moissanite-6H (SiC): theory against experiment

Entropy at 300 K: measured: 16.5 J/(mol K) (standard entropy, 6-layer polytype, 298.15 K, evaluated compilation); 16.485 J/(mol K) (standard entropy, alpha (6H), 298.15 K, low-temperature calorimetry) | calculated: PET-OMAD-S (machine-learned potential) 17.51 J/(K mol SiC); PBEsol 17.33 J/(K mol SiC)
C12: measured: 92 GPa (6H, single crystal, 298 K, mixed polytype specimen, predominantly 6H); 111 GPa (6-layer polytype, single crystal, 300 K) | calculated: GFN1-xTB (tight binding) 125.5 GPa; r2SCAN 110 GPa; HSE06 116.8 GPa; PET-OMAD-S (machine-learned potential) 113.5 GPa; PBEsol 114.6 GPa; PBE 105.3 GPa; Tersoff (force field) 123.4 GPa; MACE-MPA-0 (machine-learned potential) 136.5 GPa; PET-OMat-S (machine-learned potential) 105.2 GPa; PBE+D3 110.6 GPa; revPBE 102.8 GPa
Electronic dielectric constant: measured: 6.52 (6H) | calculated: r²SCAN shifted to the HSE06 gap 6.25; HSE06, on the structure from r²SCAN 6.45; r²SCAN+D3(BJ) 6.584; PBE+D3(BJ) 7.071; HSE06 6.44; r2SCAN 6.61; PBE 7.111; PBEsol 7.183
Shear modulus: measured: 195 GPa (α (mainly 6H), ceramic, hot-pressed, Al-based sintering aid, ultrasonic wave speeds); 183 GPa (α (mainly 6H), ceramic, pressureless sintered with B, residual graphite, density 3.163 g/cm3, ultrasonic wave speeds); 194 GPa (6H, ceramic, representative of fully dense polycrystal) | calculated: revPBE 186.6 GPa; MACE-MPA-0 (machine-learned potential) 161.5 GPa; PBEsol 186.4 GPa; GFN1-xTB (tight binding) 135.7 GPa; PET-OMat-S (machine-learned potential) 184.6 GPa; PET-OMAD-S (machine-learned potential) 175.8 GPa; PBE 185.7 GPa; PBE+D3 187.6 GPa; rev-vdW-DF2 187.4 GPa; r2SCAN 203 GPa; HSE06 201.3 GPa; Tersoff (force field) 182.1 GPa
Longitudinal speed of sound: measured: 13300 m/s, or 13.3 km/s (6H, 300 K, ultrasonic resonance); 13260 m/s, or 13.26 km/s (6H, 300 K) | calculated: PET-OMAD-S (machine-learned potential) 11.79 km/s; MACE-MPA-0 (machine-learned potential) 11.73 km/s; PBEsol 12.09 km/s; GFN1-xTB (tight binding) 11.43 km/s; revPBE 12.14 km/s; r2SCAN 12.4 km/s; Tersoff (force field) 12.05 km/s; rev-vdW-DF2 12.08 km/s; HSE06 12.44 km/s; PBE+D3 12.14 km/s
Lattice constant a: measured: 3.073 Å (6H) | calculated: r2SCAN 3.078 Å; PBE 3.095 Å; HSE06 3.072 Å; rVV10 3.105 Å; PBEsol 3.08 Å; rev-vdW-DF2 3.09 Å; PBE+D3(BJ) 3.073 Å